Computed values

Task: estimate the r2SCAN result for monoclinic Cu1 In1 Mn1 Se2 (Cm).
Answer: volume 23 Å³ per atom

Q: What does PBE give for B19 WIr (under biaxial strain of -0.75% in the (001) plane)?
A: The volume is 15 Å³ per atom.
Measurements on unstrained WIr (Pmma) find a volume of 14.78 Å³/atom (diffraction).

Q: What does r2SCAN give for AlB2-type NbB2?
A: The volume is 9 Å³ per atom.

Task: estimate the optB86b-vdW result for zinc-blende AlP.
Answer: volume 21 Å³ per atom

Task: estimate the PBEsol result for TiW7 (Im-3m).
Answer: volume 16 Å³ per atom

Q: What does r2SCAN+rVV10 give for cubic Cs1 I3 Si1 (Pm-3m)?
A: The volume is 39 Å³ per atom.

Q: What does r2SCAN+rVV10 give for trigonal Ce1 Cl6 Cs2 (P-3m1)?
A: The volume is 32 Å³ per atom.
Measurements on it find a volume of 32.48 Å³/atom (diffraction).

Q: What does r2SCAN+rVV10 give for cubic Be1 Cl3 La3 (Pm-3m)?
A: The volume is 29 Å³ per atom.

Task: estimate the r2SCAN result for BeMoO4 (I-4).
Answer: volume 19 Å³ per atom

Task: estimate the HSE06 result for CsPdF3 (P63/mmc).
Answer: volume 18 Å³ per atom

Q: What does r2SCAN+rVV10 give for orthorhombic As1 K1 Se2 (Ama2)?
A: The volume is 33 Å³ per atom.
Experiment gives As1 K1 Se2 (P1) a volume of 30.79 Å³/atom (diffraction).

Task: estimate the r2SCAN+rVV10 result for monoclinic Br6 Pb2 Pt1 (P21/c).
Answer: volume 29 Å³ per atom